Formula  Symmetry  System  Theory  Result  measured
Sn7Ru2La3  P2/m, monoclinic  -  DFT (r2SCAN)  unit-cell edge length a 4.721 Å; unit cell dimension b 4.714 Å; cell parameter along the c axis 14.18 Å  -
MoW2HfSi7As  Amm2, orthorhombic  close pair  DFT (r2SCAN)  unit-cell edge length a 6.525 Å; unit cell dimension b 6.524 Å; cell parameter along the c axis 16.00 Å; d_min(As–As) 2.729 Å  -
CaGe2O5  Pbam, orthorhombic  Zn dopant on a Ge site (Zn(Ge)) (6-fold site), 1 in 8  hybrid DFT (HSE06)  unit-cell edge length a 7.340 Å; unit cell dimension b 8.324 Å; cell parameter along the c axis 5.783 Å; mean dopant–neighbour distance over the 6 closest atoms 1.999 Å; relative variation of the volume per atom 1.721 %  -
orthorhombic GeS  Pnma  -0.8% uniaxial strain along [001]  r2SCAN+rVV10  unit-cell edge length a 10.58 Å; unit cell dimension b 3.617 Å; cell parameter along the c axis 4.385 Å; volumetric mass density 4.143 g/cc; mean nearest-neighbour (NN) spacing 2.426 Å; minimum first-shell distance around S 2.426 Å  GeS (Pnma): a = 10.47, b = 3.64, c = 4.3 Å (295 K, on the paper's own axes); unstrained GeS (orthorhombic, Pnma): density = 4.24 g/cm³ (single crystal, calculated from X-ray cell)
ZnMn3Ca4  Pmm2, orthorhombic  at 4.5 GPa  DFT (r2SCAN)  unit-cell edge length a 3.757 Å; unit cell dimension b 4.525 Å; cell parameter along the c axis 11.40 Å; volumetric mass density 3.346 g/cc; mean nearest-neighbour (NN) spacing 2.869 Å; minimum first-shell distance around Zn 2.639 Å  -
Zn10Ni2Sc  P-1, triclinic  -  DFT (r2SCAN)  unit-cell edge length a 4.958 Å; unit cell dimension b 6.531 Å; cell parameter along the c axis 6.572 Å  -
Sn2Pt2S7Se  Pm  P substituting for S (site 7 of 7), 1 in 14  r2SCAN+D3(BJ)  unit-cell edge length a 6.284 Å; unit cell dimension b 3.637 Å; cell parameter along the c axis 11.03 Å; mean dopant–neighbour distance over the 3 closest atoms 2.512 Å; relative variation of the volume per atom -1.200 %  -
C10H14O4Pt  P-1, triclinic  at 1.5 GPa  HSE06+D3  unit-cell edge length a 5.514 Å; unit cell dimension b 6.825 Å; cell parameter along the c axis 7.716 Å; volumetric mass density 2.645 g/cc; mean nearest-neighbour (NN) spacing 1.170 Å; minimum first-shell distance around H 1.078 Å  C10H14O4Pt (P-1): a = 5.724, b = 7.075, c = 7.942 Å (single crystal, 200 K, single-crystal X-ray diffraction, on the paper's own axes)
Al3In2N5  C2/m, monoclinic  -  DFT (r2SCAN)  unit-cell edge length a 10.07 Å; unit cell dimension b 3.042 Å; cell parameter along the c axis 7.567 Å; volumetric mass density 6.248 g/cc; mean nearest-neighbour (NN) spacing 2.055 Å; interaxial angle β in the conventional cell 119.2 °  -
Sc6AsN5  P31m, trigonal  +0.5% biaxial strain in the (0001) plane  hybrid DFT (HSE06)  unit-cell edge length a 6.370 Å; cell parameter along the c axis 5.397 Å; volumetric mass density 3.631 g/cc; mean nearest-neighbour (NN) spacing 2.131 Å; minimum first-shell distance around As 2.567 Å; longest As–neighbour distance in the first coordination sphere 2.737 Å  -
Rh2CaSrGe2  P4mm, tetragonal  -  DFT (r2SCAN)  unit-cell edge length a 4.207 Å; cell parameter along the c axis 7.380 Å  -
SnGe3Si  Imm2, orthorhombic  -  DFT (r2SCAN)  unit-cell edge length a 4.096 Å; unit cell dimension b 4.101 Å; cell parameter along the c axis 29.11 Å; volumetric mass density 4.954 g/cc; mean nearest-neighbour (NN) spacing 2.484 Å  -
TiYNO2  I212121, orthorhombic  -  hybrid DFT (HSE06)  unit-cell edge length a 5.436 Å; unit cell dimension b 5.473 Å; cell parameter along the c axis 7.639 Å; volumetric mass density 5.342 g/cc; mean nearest-neighbour (NN) spacing 2.024 Å  -
SnGeBi2Te5  R3m  +2.4% uniaxial strain along [1-100]  r2SCAN+rVV10  unit-cell edge length a 4.396 Å; cell parameter along the c axis 54.48 Å; volumetric mass density 6.921 g/cc; mean nearest-neighbour (NN) spacing 3.004 Å; minimum first-shell distance around Sn 2.964 Å; longest Sn–neighbour distance in the first coordination sphere 2.992 Å  -
CrTi2  I4/mmm, tetragonal  +3% biaxial strain in the (001) plane  DFT (r2SCAN)  unit-cell edge length a 3.164 Å; cell parameter along the c axis 9.289 Å; volumetric mass density 5.276 g/cc; mean nearest-neighbour (NN) spacing 2.623 Å; minimum first-shell distance around Cr 2.623 Å; longest Cr–neighbour distance in the first coordination sphere 2.623 Å  -
wurtz-stannite GaCd2AgS4  -  -  hybrid DFT (HSE06)  unit-cell edge length a 8.211 Å; unit cell dimension b 6.946 Å; cell parameter along the c axis 6.641 Å  a = 8.139, b = 6.939, c = 6.601 Å (on the paper's own axes)
BiNi2S  Pmma, orthorhombic  -  r2SCAN+rVV10  unit-cell edge length a 5.408 Å; unit cell dimension b 3.953 Å; cell parameter along the c axis 6.569 Å; volumetric mass density 8.476 g/cc; mean nearest-neighbour (NN) spacing 2.283 Å; mean interlayer d-spacing 6.569 Å  -
AuKC2  P4/mmm, tetragonal  -  hybrid DFT (HSE06)  unit-cell edge length a 4.323 Å; cell parameter along the c axis 5.205 Å; volumetric mass density 4.440 g/cc; mean nearest-neighbour (NN) spacing 1.893 Å; min. internuclear distance 1.235 Å  -
calcium diantimonide (CaSb2)  Fddd, orthorhombic  Ga dopant on a Sb site (Ga(Sb)) (next to 4 Ca and 8 Sb), 1 in 16  DFT-PBEsol  unit-cell edge length a 6.208 Å; unit cell dimension b 6.259 Å; cell parameter along the c axis 33.09 Å; mean dopant–neighbour distance over the 12 closest atoms 3.388 Å; relative variation of the volume per atom -1.190 %  -
Al2BaSiSe6  P1, triclinic  +1.2% biaxial strain in the (010) plane  hybrid DFT (HSE06)  unit-cell edge length a 6.548 Å; unit cell dimension b 6.537 Å; cell parameter along the c axis 6.818 Å; volumetric mass density 4.196 g/cc; mean nearest-neighbour (NN) spacing 2.434 Å; minimum first-shell distance around Ba 3.481 Å  -
GaMg3  Pmmn, orthorhombic  -  DFT (r2SCAN)  unit-cell edge length a 4.815 Å; unit cell dimension b 6.059 Å; cell parameter along the c axis 5.518 Å  -
Al6PAs5  P-4m2  -  DFT (r2SCAN)  unit-cell edge length a 3.990 Å; cell parameter along the c axis 16.92 Å; volumetric mass density 3.498 g/cc; mean nearest-neighbour (NN) spacing 2.438 Å; minimum first-shell distance around As 2.451 Å; longest As–neighbour distance in the first coordination sphere 2.453 Å  -
MoHfS2Te2  P-6m2, hexagonal  -  rev-vdW-DF2  unit-cell edge length a 3.522 Å; cell parameter along the c axis 13.02 Å; volumetric mass density 7.051 g/cc; mean nearest-neighbour (NN) spacing 2.648 Å  -
ZnRh2Hf  P4/mmm, tetragonal  -  DFT (r2SCAN)  unit-cell edge length a 4.203 Å; cell parameter along the c axis 3.399 Å  -
AlScN2  P4/mmm, tetragonal  +1.2% biaxial strain in the (001) plane  DFT (r2SCAN)  unit-cell edge length a 3.086 Å; cell parameter along the c axis 4.290 Å; volumetric mass density 4.062 g/cc; mean nearest-neighbour (NN) spacing 2.145 Å; minimum first-shell distance around Al 2.145 Å; longest Al–neighbour distance in the first coordination sphere 2.182 Å  -
Ca4AsP11  P1, triclinic  +2% biaxial strain in the (100) plane  DFT (r2SCAN)  unit-cell edge length a 5.874 Å; unit cell dimension b 7.969 Å; cell parameter along the c axis 8.512 Å; volumetric mass density 2.590 g/cc; mean nearest-neighbour (NN) spacing 2.383 Å; minimum first-shell distance around Ca 2.898 Å  -
ZnHg2PbS4  R3m, rhombohedral  -  hybrid DFT (HSE06)  unit-cell edge length a 4.114 Å; cell parameter along the c axis 43.25 Å; volumetric mass density 6.302 g/cc; mean nearest-neighbour (NN) spacing 2.526 Å  -
Hg3PbTe4  Amm2, orthorhombic  Amm2 order  DFT-PBEsol  unit-cell edge length a 4.665 Å; unit cell dimension b 9.618 Å; cell parameter along the c axis 13.36 Å; volumetric mass density 7.313 g/cc; mean nearest-neighbour (NN) spacing 2.866 Å  -
TiHf2N3  Immm, orthorhombic  -  DFT (r2SCAN)  unit-cell edge length a 3.150 Å; unit cell dimension b 4.444 Å; cell parameter along the c axis 9.424 Å; volumetric mass density 11.25 g/cc; mean nearest-neighbour (NN) spacing 2.211 Å  -
NiIr2La2  Immm, orthorhombic  +1.5% biaxial strain in the (001) plane  DFT (r2SCAN)  unit-cell edge length a 4.342 Å; unit cell dimension b 5.760 Å; cell parameter along the c axis 8.535 Å; volumetric mass density 11.22 g/cc; mean nearest-neighbour (NN) spacing 2.720 Å; minimum first-shell distance around Ni 2.576 Å  -
V2W2S5Te3  Pm, monoclinic  -2.25% biaxial strain in the (100) plane  r2SCAN+D3(BJ)  unit-cell edge length a 5.742 Å; unit cell dimension b 3.213 Å; cell parameter along the c axis 12.98 Å; volumetric mass density 7.027 g/cc; mean nearest-neighbour (NN) spacing 2.436 Å; minimum first-shell distance around V 2.302 Å  -
Ga5As4Sb  Imm2, orthorhombic  -  DFT (r2SCAN)  unit-cell edge length a 4.078 Å; unit cell dimension b 20.37 Å; cell parameter along the c axis 5.751 Å; volumetric mass density 5.353 g/cc; mean nearest-neighbour (NN) spacing 2.471 Å  -